Q: What does r2SCAN+rVV10 with HSE06 band edges give for a defect chalcopyrite ZnIn₂Te₄(100)/tetragonal AlInAs₂(100) [zincblende (110)] stack?
A: The valence offset (film less substrate) is 0.29 eV and the conduction offset (film less substrate) is 0.33 eV.

Q: What does r2SCAN give for YNi₁₁Si (space group No. 12)?
A: The volume is 11.8 Å³/atom.

Q: What does r2SCAN give for Ti4CuZnC2 (space group P-6m2)?
A: The permittivity at 633 nm (ε1) is 3.0 and the permittivity at 633 nm (ε2) is 11.

Q: What does r2SCAN give for carlfriesite (CaTe₃O₈)?
A: The electronic permittivity by r2SCAN is 4.59.

Q: What does r2SCAN give for BiRhSbO₆ (space group No. 163)?
A: The shear modulus is 62.3 GPa, the Young's modulus is 160 GPa, the Poisson ratio is 0.29, the density is 7.49 g/cm³, the hydrostatic bulk modulus is 115 GPa and the universal anisotropy index is 0.79.

Q: What does r2SCAN+rVV10 give for Au₃NbTe₄ (space group No. 215) (at 300 K)?
A: The cubic forces at classical thermal displacements percent of harmonic is 22, the four phonon percent of heat carrying phonons scattering is 21 and the tunnelling percent of conductivity is 2.

Q: What does r2SCAN+rVV10 give for Sr3LaP3 (space group P213)?
A: The isochoric specific heat at 298 K is 0.335 J/(g K).

Q: What does r2SCAN+rVV10 give for Ta2VSe2S4 (space group R3m)?
A: The volume is 19.9 Å³/atom.

Q: What does r2SCAN give for BaMg₃Ag (space group No. 11)?
A: The volume is 27.7 Å³/atom.

Q: What does r2SCAN give for palladium diselenide (PdSe₂) (space group No. 12)?
A: The states at the Fermi level is 0.47 per eV per atom.

Task: estimate the r2SCAN result for Ta₈W₂Mo (space group No. 12).
Answer: states at Fermi level with spin-orbit coupling 0.85 per eV per atom

Q: What does r2SCAN+rVV10 give for C₁₀H₁₇N₃O₆ (space group No. 2)?
A: The hole mass (along a) is 1.7 m_e.

Q: What does r2SCAN+D3(BJ) give for SrCu₂Sn₂ (space group No. 12) (+2% uniaxial strain along [001])?
A: The volume is 22.0 Å³/atom.

Q: What does r2SCAN+rVV10 give for Rb₂Cu₂ZrTe₄ (space group No. 21)?
A: The elastic constant (C44) is 15.0 GPa, the elastic constant (C55) is 20.3 GPa and the elastic constant (C66) is 15.3 GPa.

Q: What does r2SCAN give for the (211) surface of Ti2Si (space group I4/mcm)?
A: The surface energy is 2.30 J/m2.

Task: estimate the HSE06 result for Mg₄B₆O₁₃ (space group No. 217).
Answer: computed least direct gap 6.96 eV

Q: What does rVV10 give for C₂₈H₂₆N₄S₄ (space group No. 2) (at 4.5 GPa) (remark: doubtful: the cell isn't fully relaxed; without LO-TO splitting)?
A: The top optical phonon is 3070 cm-1.

Task: estimate the r2SCAN result for SrMg(SO4)2 (space group R-3) (at 300 K).
Answer: cubic forces at classical thermal displacements percent of harmonic 12, four phonon percent of heat carrying phonons scattering 18 and tunnelling percent of conductivity 15

Q: What does r2SCAN give for Co₄P₄SeS₃ (space group No. 146) (+2.4% biaxial strain in the (10-10) plane)?
A: The lowest optical phonon at the zone centre (negative if imaginary) is 180.8 cm⁻¹, the mean electronic relative permittivity is 18.09 and the long-wavelength refractive index (mean over directions) is 4.253.

Q: What does r2SCAN give for MgPdAl (space group No. 57)?
A: The electrons per atom (filled shells, Pd 4d) is 9.5, the band centre from the Fermi level (filled shells, Pd 4d) is -3.75 eV, the electrons per atom (filled shells, Al 3p) is 2.7 and the band centre from the Fermi level (filled shells, Al 3p) is -3.37 eV.

Task: estimate the r2SCAN+rVV10 result for Ca₄Bi₂O (space group No. 11).
Answer: elastic constant (C44) 24.1 GPa, elastic constant (C55) 24.2 GPa, elastic constant (C66) 15.9 GPa, elastic constant (C15) 19.4 GPa, elastic constant (C25) -0.7 GPa and elastic constant (C35) -1.0 GPa

Q: What does r2SCAN give for NiPdB (space group No. 43) (remark: metallic, and in good metals electrons carry most of the heat)?
A: The bulk over shear modulus is 3.43, the longitudinal sound speed is 5.73 km/s, the transverse sound speed is 2.63 km/s, the mean sound speed is 2.96 km/s, the Debye temperature is 399 K and the minimum lattice thermal conductivity is 1.3 W/(m K).

Task: estimate the PBEsol result for aluminium arsenide (AlAs) (-3% biaxial strain in the (001) plane, other dimensions held).
Answer: lowest optical phonon at the zone centre (negative if imaginary) 376.9 cm⁻¹, mean electronic relative permittivity 9.268, long-wavelength refractive index (mean over directions) 3.044 and birefringence (extraordinary less ordinary index) 0.029
In experiments on unstrained AlAs (F-43m), the electronic permittivity is 8.16 (300 K) and the refractive index is 3.2 (300 K).

Q: What does r2SCAN+U give for KMo₃O₆(PO₄)₂ (space group No. 11)?
A: The hole mass (along b) is 1.9 m_e.

Q: What does r2SCAN shifted to the HSE06 gap give for dilithium tungstate(IV)?
A: The refractive index at 589 nm (along b) is 1.99, the refractive index at 589 nm (along c) is 2.07 and the refractive index at 589 nm (along a) is 2.14.
Experimentally, Li2WO4 (R-3) has a refractive index of 1.658 (powder, at 589 nm, in the basal plane, grain immersion).

Task: estimate the r2SCAN+rVV10 result for PtS₄F (space group No. 2).
Answer: volume 21.6 Å³/atom

Q: What does r2SCAN give for SrGe3S4 (space group Pm) (remark: signs depend on the cell's orientation)?
A: The second-harmonic coefficient (d33) is -23.6 pm/V, the second-harmonic coefficient (d12) is -11.0 pm/V, the second-harmonic coefficient (d32) is -8.56 pm/V, the second-harmonic coefficient (d31) is 4.51 pm/V, the second-harmonic coefficient (d13) is 3.29 pm/V and the second-harmonic coefficient (d11) is -1.12 pm/V.

Q: What does r2SCAN give for TiNbSnN (space group P-6m2)?
A: The interband ε2 (3 eV) is 14 and the interband ε2 (5 eV) is 11.

Task: estimate the r2SCAN result for Mn₃NiPt₄ (space group No. 65).
Answer: sizes of spin moments (with spin-orbit coupling, Mn) 3.96 μB, sizes of spin moments (with spin-orbit coupling, Ni) 0.85 μB and net spin moment (with spin-orbit coupling) 5.17 μB per formula unit

Task: estimate the r2SCAN+rVV10 result for RbPHSe3 (space group C2/m).
Answer: distance to the next valence band 0.23 eV

Q: What does r2SCAN give for Sc₂Ir₅InB₂ (space group No. 127)?
A: The plasma frequency is 1.59 eV, the rms Fermi velocity is 3.08 ×10⁵ m/s, the resistivity times mean free path is 66.3 ×10⁻¹⁶ Ω m², the lowest plasma frequency is 1.14 eV, the highest plasma frequency is 2.25 eV and the resistivity times mean free path along best axis is 38.7 ×10⁻¹⁶ Ω m².

Task: estimate the r2SCAN result for strontium niobium oxynitride (SrNbO₂N) (space group No. 108).
Answer: volume 13.4 Å³/atom